We ran r²SCAN+U+rVV10 on monoclinic WOF₃ [C2/m] and found that its atomic volume is 12 Å³ per atom.

When cubic Ca₂HgGe(211) [Fm3̄m] is calculated with r2SCAN meta-GGA, the surface energy is 0.8 J/m2.

When hexagonal Pd₂V₃TeS₆ [P6̄2m] is calculated with r2SCAN meta-GGA, the Vzz(V) is -3.83 ×10²¹ V/m², the electric field gradient asymmetry η at the vanadium nucleus is 0.16, the size of the V NMR quadrupolar coupling CQ is 4.82 MHz, the maximum vanadium nuclear quadrupole resonance (NQR) frequency is 1.03 MHz, the Vzz(Te) is 51.5 ×10²¹ V/m² and the electric field gradient asymmetry η at the tellurium nucleus is 0.00.

When the (311) surface of V2O5 [C2/m] (ending in half a plane of O over V, half a plane of O and O) is calculated with r²SCAN+rVV10, the direction-averaged surface stress (tensile positive) is 0.2 N/m.

When CsCl-type FeSi (under an applied pressure of 9 GPa) is calculated with DFT (PBEsol), the K0 is 301 GPa. Measurements on FeSi (Pm-3m) find a bulk modulus of 225 GPa (powder, experimental equation of state to 67 GPa).

We ran r²SCAN+rVV10 on the (102) surface of Sc3Ni2Ir [P4/mmm] (no spin) and found that its WF is 3.6 eV.

We ran r2SCAN meta-GGA on orthorhombic La₆Y₅Mg [Immm] (remark: metallic, and in good metals electrons carry most of the heat) and found that its Pugh ratio (K/G) is 1.72, its vl is 3.27 km/s, its speed of sound (transverse waves) is 1.87 km/s, its mean sound speed is 2.08 km/s, its θ_Debye is 189 K and its κL,min is 0.36 W/m·K.

When monoclinic MgZn₃Ga [P2₁/m] is calculated with r2SCAN meta-GGA (remark: metallic, and in good metals electrons carry most of the heat), the Pugh ratio (K/G) is 2.50, the vl is 3.49 km/s, the speed of sound (transverse waves) is 1.78 km/s, the mean sound speed is 2.00 km/s, the θ_Debye is 233 K and the κL,min is 0.60 W/m·K.

We ran r²SCAN+rVV10 on triclinic C₂₀H₂₈Cu₃N₄O₁₆ [P1̄] and found that its distance between the nearest hydrogen and oxygen atoms is 0.96 angstrom, its distance between the nearest nitrogen and hydrogen atoms is 1.02 angstrom, its distance between the nearest hydrogen and carbon atoms is 1.08 angstrom, its distance between the nearest carbon and oxygen atoms is 1.24 angstrom, its distance between the nearest nitrogen and carbon atoms is 1.34 angstrom and its distance between the nearest copper and oxygen atoms is 1.96 angstrom.

We ran r²SCAN+rVV10 on orthorhombic C₄H₄CdN₁₀ [Pbcn] and found that its centroid of the Cd-projected phonon DOS is 116 cm⁻¹, its centroid of the C-projected phonon DOS is 964 cm⁻¹, its centroid of the N-projected phonon DOS is 709 cm⁻¹ and its centroid of the H-projected phonon DOS is 1714 cm⁻¹.

We ran r²SCAN+rVV10 on trigonal Cs₃Ca₂SnCl₉ [P3̄m1] and found that its n-type DOS effective mass is 0.98 m_0, its effective density of states at the conduction band edge at room temperature is 2.4e+19 cm⁻³, its energy of the next conduction band above the lowest one is 0.12 eV, its hole effective mass is 6.5 m_0, its hole DOS effective mass is 11 m_0 and its hole effective density of states (Nv) at room temperature is 8.8e+20 cm⁻³.

We ran r2SCAN meta-GGA on orthorhombic Ti₂ZnGe₃ [Amm2] and found that its ħω_p is 4.06 eV, its Fermi velocity vF (rms) is 4.59 ×10⁵ m/s, its ρλ is 14.9 ×10⁻¹⁶ Ω m², its lowest plasma frequency ωp is 3.23 eV, its max. plasma freq. is 4.58 eV and its ρ0λ along the best axis is 12.6 ×10⁻¹⁶ Ω m².

We ran r2SCAN meta-GGA on monoclinic Ag₂MgF₈ [P2₁/c] (T/K = 600) and found that its median group velocity of heat-carrying phonons along the direction of lowest thermal conductivity is 1.2 km/s and its median τ of heat-carrying phonons along the direction of lowest κ is 2.4 ps.

We ran r2SCAN meta-GGA on tetragonal Ca₂IrPt₃Ga₄ [P4̄m2] and found that its DOS(EF) is 0.35 per eV per atom.

We ran r2SCAN meta-GGA on monoclinic MnPd₂Pt₈ [C2/m] and found that its atomic volume is 15 Å³ per atom.

When monoclinic InNb₃O₉(102̄) [P2₁] (2 O termination above 2 O and O, from the bulk band edges) is calculated with HSE06 hybrid DFT, the surface IP is 8.7 eV.

When orthorhombic CdZn₄Se₄S [Imm2] is calculated with r2SCAN meta-GGA, the Vzz(Cd) is -2.01 ×10²¹ V/m², the electric field gradient asymmetry η at the cadmium nucleus is 0.51, the Vzz(S) is 1.43 ×10²¹ V/m², the electric field gradient asymmetry η at the sulfur nucleus is 0.73, the size of the S NMR quadrupolar coupling CQ is 2.40 MHz and the maximum sulfur nuclear quadrupole resonance (NQR) frequency is 1.30 MHz.

We ran r2SCAN meta-GGA on hexagonal CsGeSb [P6₃mc] and found that its calculated density is 4.944 g/cm^3, its average nearest-neighbor distance is 3.084 angstrom, its lattice parameter a is 4.249 angstrom, its lattice constant c is 14.06 angstrom and its mean distance d_avg of the 3 nearest atoms from the Ge site is 2.765 angstrom.

When orthorhombic Na₃AgO₂ [Ibam] is calculated with r2SCAN meta-GGA, the Na RMS displacement per axis at 0 K is 0.063 angstrom, the Ag RMS displacement per axis at 0 K is 0.040 angstrom and the O RMS displacement per axis at 0 K is 0.062 angstrom.

We ran r2SCAN meta-GGA on monoclinic Mg₈Ni₂Pd [C2/m] and found that its L* (CIELAB colour) is 85, its CIELAB red-green coordinate a* is -3, its b* is -2 and its C* is 4.

When trigonal Cs₃SrMn₂Br₉ [P3̄m1] is calculated with HSE06 hybrid DFT, the size of the largest magnetic moment inside any manganese atomic sphere is 4.54 μ_B.

When orthorhombic Ba₃MgGe₂ [Ibam] is calculated with HSE06 with spin–orbit coupling, the Seebeck coefficient at zero doping and T = 300 K is -286 uV/K, the Seebeck coefficient at zero doping and T = 600 K is -180 uV/K and the Seebeck coefficient at zero doping and T = 900 K is -138 uV/K.

We ran r²SCAN+rVV10 with HSE06 band edges on F on Se's site in Sr6SeS5 [C2/m] (in the growth that favours it most) and found that its formation energy with the Fermi level at midgap is -0.36 eV.

When Hf in place of Ga at the interface of Au(001) on β-Ga2O3(100) (0.71×10¹⁴ per cm²) is calculated with r2SCAN meta-GGA (remark: an idealized interface; this method failed its lab check on Si and Ge), the segregation energy E_seg from the β-Ga₂O₃ bulk to the interface is -0.80 eV.

When melt-quenched amorphous Si₀.₅₁Ca₀.₂₂B₀.₁₄Al₀.₁₃O₁.₆₄₅ is calculated with r²SCAN+rVV10 (remark: a learned potential made the glass; this method failed its lab check; its conductivities tend to be low), the thermal conductivity at 100 K from Allen-Feldman theory is 0.427 W/m·K, the thermal conductivity at 150 K from Allen-Feldman theory is 0.580 W/m·K, the thermal conductivity at 200 K from Allen-Feldman theory is 0.683 W/m·K, the thermal conductivity at 250 K from Allen-Feldman theory is 0.757 W/m·K, the thermal conductivity at 400 K from Allen-Feldman theory is 0.885 W/m·K and the thermal conductivity at 500 K from Allen-Feldman theory is 0.931 W/m·K.

When gamma-CuI [F4̄3m] is calculated with HSE06 hybrid DFT, the assured HSE06 hole DOS effective mass is 0.99 m_0.

When monoclinic Sc(SO₄)(OH) [C2/c] is calculated with r2SCAN meta-GGA, the distance between the nearest hydrogen and oxygen atoms is 0.97 angstrom, the distance between the nearest sulfur and oxygen atoms is 1.47 angstrom and the distance between the nearest scandium and oxygen atoms is 2.07 angstrom.

When Y7BiP5 [Cmcm] is calculated with r²SCAN+rVV10, the distance between the nearest yttrium and phosphorus atoms is 2.69 angstrom and the distance between the nearest yttrium and bismuth atoms is 3.10 angstrom.

When orthorhombic CuSbOTe [Pbcm] is calculated with r2SCAN meta-GGA, the mean atoms-in-molecules (AIM) basin volume for Cu is 14.5 Å^3, the mean atoms-in-molecules (AIM) basin volume for Sb is 20.5 Å^3, the mean atoms-in-molecules (AIM) basin volume for O is 13.7 Å^3 and the mean atoms-in-molecules (AIM) basin volume for Te is 31.1 Å^3.

When monoclinic Ba₂SiF₈ [C2/m] is calculated with r²SCAN+D3(BJ), the lowest ω_opt(Γ) (< 0 if imaginary) is 51.26 cm⁻¹, the direction-averaged optical dielectric constant is 2.092 and the static refractive index n(0) averaged over directions is 1.446.

When Y6MnGa2 [P-62m] is calculated with r2SCAN meta-GGA, the electron occupation of the 4p subshell per gallium atom is 2.6 and the gallium 4p band centre (filled states only, Fermi level at zero) is -1.35 eV.

We ran r2SCAN meta-GGA on monoclinic Au₂HgSiS₃Se [Cm] and found that its mh* (harmonic average over directions) is 0.453 m_0.